{"formula": "CuMnO2", "sg": "C2/m", "xc": "r²SCAN+D4", "lattice constant a [Å]": 5.595, "lattice constant b [Å]": 2.871, "lattice constant c [Å]": 5.863, "cell angle β [degrees]": 103.97, "experiment": "a = 5.592, b = 2.883, c = 5.892 Å (on the paper's own axes)"}
{"formula": "LaInGa", "sg": "Imma, orthorhombic", "xc": "r2SCAN meta-GGA", "colour CIELAB (L*)": 72, "colour CIELAB (a*)": 2, "colour CIELAB (b*)": -3, "colour CIELAB (C*)": 4}
{"formula": "Mn₆Co₅Ge", "sg": "P3m1, trigonal", "case": "(0001) slab, slab: large", "xc": "RPBE", "adsorption energy of C by RPBE [eV]": 1.57, "adsorption energy of O by RPBE [eV]": -0.34, "adsorption energy of C less that of O by RPBE [eV]": 1.91}
{"formula": "hexagonal barium titanium sulfide", "sg": "P6₃/mmc, hexagonal", "case": "free carriers (electrons)", "xc": "r²SCAN + SOC", "remark": "The undoped crystal's own electrons and holes change the coefficient by 10 μV/K or more up to 10²⁰ per cm³ at 300 K, up to 10²⁰ at 600 K and up to 10²⁰ at 900 K, and the second set's often at heavier doping and lower temperature too. Those values hang on the overlap, and on giving electrons and holes the same relaxation time. r2SCAN can close a real gap. HSE06 gives these bands a gap of 0.17 eV", "Seebeck coefficient at 900 K (doping 1e+18 per cm³) [μV/K]": -2, "Seebeck coefficient at 900 K (doping 1e+19 per cm³) [μV/K]": -6, "Seebeck coefficient at 900 K (doping 1e+20 per cm³) [μV/K]": -40, "Seebeck coefficient at 900 K (doping 1e+21 per cm³) [μV/K]": -76}
{"formula": "MgSc₂Rh", "sg": "P4/mmm, tetragonal", "xc": "HSEsol", "remark": "doubtful", "mean Fermi velocity [10⁵ m/s]": 6.557}
{"formula": "Ag₂Cu₂TiS₄", "sg": "I4̄2m, tetragonal", "xc": "TM", "energy of formation [eV per atom]": -0.5}
{"formula": "Tl₅V₂Cl₁₂", "sg": "P1̄, triclinic", "xc": "r²SCAN+U+rVV10", "largest spin moment within a sphere [μB]": 1.51}
{"formula": "TiVMo₁₄", "sg": "Cmmm, orthorhombic", "xc": "r2SCAN meta-GGA", "states at the Fermi level [per eV per atom]": 0.51}
{"formula": "Ta₂SiO₇", "sg": "P2, monoclinic", "xc": "r²SCAN+rVV10", "energy of formation [eV per atom]": -3.1}
{"formula": "BiCuS₂", "sg": "Pnma, orthorhombic", "case": "(1 0 0) slab, terminated by S over S and Bi₂Cu₂, from the bulk band edges", "xc": "r²SCAN+rVV10", "surface ionization energy [eV]": 4.2}
{"formula": "Ti₂Co₂Ga", "sg": "Immm, orthorhombic", "xc": "r2SCAN meta-GGA", "interband ε2 (0.5 eV)": 47, "interband ε2 (0.75 eV)": 41, "interband ε2 (1 eV)": 33, "interband ε2 (1.25 eV)": 27, "interband ε2 (1.5 eV)": 23, "interband ε2 (2 eV)": 31}
{"formula": "P-6m2 InSe(0001) on P21/m V2O5(001)", "xc": "r²SCAN+rVV10", "work of separation [J/m²]": 0.24, "shortest distance across [Å]": 2.99}
{"formula": "cubic boracite Mg₃B₇O₁₃Cl", "xc": "r2SCAN meta-GGA", "calculated band gap [eV]": 6.9}
{"formula": "Fm-3m SrTe(100) on Fd-3m Ge(111)", "xc": "r²SCAN+rVV10 with HSE06 band edges", "valence offset (film less substrate) [eV]": -1.70, "conduction offset (film less substrate) [eV]": -0.172}
{"formula": "K₄SiS₄", "sg": "P4₂/nmc, tetragonal", "xc": "r²SCAN+rVV10", "electron mass (in the ab plane) [m_e]": 0.40, "electron mass (along c) [m_e]": 0.46}
{"formula": "Ni2B", "sg": "I4/mcm", "xc": "DFT (PBE)", "energy of formation [eV per atom]": -0.3, "experiment": "formation enthalpy -63.8 kJ/mol (tetragonal, 298 K)"}
{"formula": "Sc₂PdAl", "sg": "P4/mmm, tetragonal", "xc": "r2SCAN meta-GGA", "plasma frequency [eV]": 4.09, "rms Fermi velocity [×10⁵ m/s]": 5.43, "resistivity times mean free path [×10⁻¹⁶ Ω m²]": 16.6, "lowest plasma frequency [eV]": 3.65, "highest plasma frequency [eV]": 4.29, "resistivity times mean free path along best axis [×10⁻¹⁶ Ω m²]": 14.9}
{"formula": "Fm-3m MgO(100) on Ia-3 Dy2O3(110)", "xc": "r²SCAN+rVV10", "work of separation [J/m²]": 1.04, "shortest distance across [Å]": 2.12, "interface dipole [eV]": 0.212}
{"formula": "ordered SrSe₀.₈S₀.₂", "sg": "I4/mmm, tetragonal", "xc": "r²SCAN+rVV10", "mean electron mass [electron masses]": 0.40}
{"formula": "HgCd₄S₂Se₃", "sg": "R3m, rhombohedral", "xc": "r2SCAN meta-GGA", "lowest optical phonon at the zone centre (negative if imaginary) [cm⁻¹]": 20.13, "mean lattice thermal conductivity at 300 K [W/(m K)]": 2.100, "lattice thermal conductivity across the c axis at 300 K [W/(m K)]": 2.435, "mean lattice thermal conductivity at 300 K with a single isotope of each element [W/(m K)]": 2.129}
{"formula": "CaAg₄Au", "sg": "R3m, rhombohedral", "xc": "PET-OMAD-S (machine-learned potential)", "bulk modulus [GPa]": 88}
{"formula": "amorphous Te₇₇Ge₂₃", "xc": "r²SCAN+rVV10", "remark": "a learned potential made the glass", "density [g/cm³]": 5.40}
{"formula": "CaPd₄ZnAl₂", "sg": "R3̄m, rhombohedral", "xc": "r2SCAN meta-GGA", "shear modulus [GPa]": 36.1, "Young's modulus [GPa]": 95.2, "Poisson ratio": 0.32, "density [g/cm³]": 7.22, "hydrostatic bulk modulus [GPa]": 76.7, "universal anisotropy index": 1.4}
{"formula": "NbPt5Zn", "sg": "P4/mmm", "xc": "r2SCAN meta-GGA", "energy of formation [eV per atom]": -0.6}
{"formula": "Cs₂NaLi₂Br₅", "sg": "P1, triclinic", "case": "ordered, space group Cm", "xc": "PET-OMat-S (machine-learned potential)", "volume [Å³ per atom]": 36}
{"formula": "Sc4Ni3Al16", "sg": "P4/mmm", "xc": "r2SCAN meta-GGA", "ratio of the second-greatest to the greatest of the three principal plasma energies": 1, "share of sunlight that a flat surface absorbs [%]": 42, "transmittance of daylight through a film 10 nm thick [%]": 16, "plasmonic quality −ε1/ε2 at 633 nm": 0.00, "reflectance at 633 nm [%]": 54, "contrast of the reflectance between polarisations at 633 nm [points]": 1}
{"formula": "NaCl-type lanthanum phosphide", "case": "phosphorus-site sulfur, defect formation energy minimized over growth conditions", "xc": "r²SCAN+rVV10 with HSE06 band edges", "remark": "Its formation energy is below zero at every Fermi level, so either the crystal takes up this defect in bulk, or a competing phase that would limit it isn't listed", "formation energy with Fermi level at valence band top (charge +1) [eV]": -0.57, "formation energy with Fermi level at valence band top (charge 0) [eV]": -0.45}
{"formula": "AlSnSe", "sg": "R3̄m, rhombohedral", "case": "free carriers (electrons)", "xc": "HSE06 + SOC", "Seebeck coefficient at 600 K (doping 1e+19 per cm³) [μV/K]": -18, "Seebeck coefficient at 600 K (doping 1e+20 per cm³) [μV/K]": -31, "Seebeck coefficient at 600 K (doping 1e+21 per cm³) [μV/K]": -60}
{"formula": "BeCuSeTe", "sg": "Cc, monoclinic", "xc": "vdW-DF-cx", "remark": "doubtful: it includes the strain energy of another functional's geometry", "energy of mixing from Be2SeTe and Cu2SeTe in the I-42d structure [meV/atom]": 44.16}
{"formula": "TaNbMo₂C₂", "sg": "P3m1, trigonal", "xc": "MACE-MPA-0 (machine-learned potential)", "energy of formation [eV per atom]": -0.4}
{"formula": "La2PtO4", "sg": "Cmce", "case": "holes", "xc": "HSE06 + SOC", "Seebeck coefficient at 300 K (doping 1e+18 per cm³) [μV/K]": 648, "Seebeck coefficient at 300 K (doping 1e+19 per cm³) [μV/K]": 450, "Seebeck coefficient at 300 K (doping 1e+20 per cm³) [μV/K]": 264, "Seebeck coefficient at 300 K (doping 1e+21 per cm³) [μV/K]": 142}
{"formula": "In₂Ga₄NP₄As", "sg": "P1, triclinic", "case": "(100) biaxial strain, ε = +1%", "xc": "DFT (PBEsol)", "lowest optical phonon at the zone centre (negative if imaginary) [cm⁻¹]": 63.45}